With r2SCAN+DMFT at 600 K with J = 0.53 eV, paramagnetic, we obtain for perovskite SrCrO₃ (j: 0.53, double counting: following, bands: r2scan, kelvin: 600) a band gap of the paramagnetic state from DMFT of 0.0 eV, a largest persistent on-site moment along one axis in the paramagnetic DMFT solution of 1.47 Bohr magnetons and a highest DMFT-calculated instantaneous local moment along the quantization axis of 2.125 Bohr magnetons.
Calculations on Na₂MgZnF₆ (P2₁/c, monoclinic) with DFT-r2SCAN yield an energy separation between the two highest valence bands of 0.00 eV.
With DFT-HSE06, we obtain for Ba₃TaO₆ (C2/m, monoclinic) a computed minimum vertical gap between the valence and conduction bands of 0.37 eV.
With DD-RSH-CAM, we obtain for Y₃GaO₆ (Cmc2₁, orthorhombic) (under 5 GPa) a computed band gap of 6.85 eV. As measured, Y3GaO6 (Cmc21) at ambient pressure has a band gap of 5.49 eV (powder, UV-visible absorption).
With r2SCAN+rVV10, we obtain for Cs₃CaHg₂Cl₉ (P3̄m1, trigonal) an electron band mass of 0.30 mₑ.
With r2SCAN+rVV10, we obtain for MnTaTe₄ (P2/m, monoclinic) a μ0M of 0.28 T and a P(EF) of 59 %.
Calculations on BaSrBiInO6 (P42/nnm) with DFT-r2SCAN yield a magnitude of CQ(Bi) of 10.9 MHz, a highest zero-field quadrupole resonance frequency of the Bi nuclei of 1.72 MHz, a main component Vzz of the EFG tensor at In of 1.17 ×10²¹ V/m², a η of the EFG at In of 0.96, a magnitude of CQ(In) of 21.9 MHz and a highest zero-field quadrupole resonance frequency of the In nuclei of 3.36 MHz.
Calculations on PdCu (Pmmn, orthorhombic) (fixed PdAg cell) with DFT-r2SCAN yield a Debye temperature (elastic) of 207.6 K.
With DFT-r2SCAN, we obtain for AuInS₂ (P6₃/mmc, hexagonal) (at T = 300 K) a median group speed of heat-carrying modes in the direction of best heat conduction of 2.2 km s⁻¹ and a median heat-carrier lifetime in the most thermally conductive direction of 31 ps.
Calculations on Ra₃CaTa₂O₉ (P3̄m1, trigonal) with r2SCAN shifted to the HSE06 gap yield a refractive index perpendicular to the c axis at 589 nm of 2.08 and a refractive index at 589 nm for light polarized along c of 2.05.
Calculations on C₁₈H₂₀CuN₆O₁₄ (P1̄, triclinic) with r2SCAN+rVV10 yield a main component Vzz of the EFG tensor at Cu of -8.65 ×10²¹ V/m², a η of the EFG at Cu of 0.41, a magnitude of CQ(Cu) of 46.0 MHz and a highest zero-field quadrupole resonance frequency of the Cu nuclei of 23.6 MHz.
Calculations on MnCuAu2 (P4/mmm) with DFT-r2SCAN yield a Mn spin moment magnitude (with SOC) of 4.18 Bohr magnetons and a total spin moment (SOC included) of 4.35 μB per formula unit.
With r2SCAN+rVV10, we obtain for TiH₂(101) [I4/mmm] grown on NiTe₂(0001) [P3̄m1] a work of interfacial separation of 1.01 J/m2, a shortest film–substrate distance of 2.54 Å and a contact potential difference of -0.49 eV.
With r2SCAN+rVV10, we obtain for Ni₆AlTe₂ (I4mm, tetragonal) a shear modulus μ of 56 GPa and an E of 148 GPa.
Calculations on Y₃Ni₂Al₇ (R3̄m, rhombohedral) with DFT-r2SCAN yield a mean imaginary part of the interband dielectric function from 800 to 2500 nm of 25.
Calculations on holes in SrZn₂As₂ (P3̄m1, trigonal) with HSE06 + SOC yield a S (300 K, doping 1e+18 cm⁻³) of 348 μV K⁻¹, a S (300 K, doping 1e+19 cm⁻³) of 184 μV K⁻¹ and a S (300 K, doping 1e+20 cm⁻³) of 77 μV K⁻¹.